cubic TiCaO3 in Pm-3m, cubic
functional: r²SCAN
B_0: 195 GPa
experimental value: TiCaO3 (Pnma): bulk modulus = 167.1 GPa (polycrystal, pulse-echo ultrasonics)

Al4NiTb in Cmcm, orthorhombic
functional: r²SCAN
B_0: 101 GPa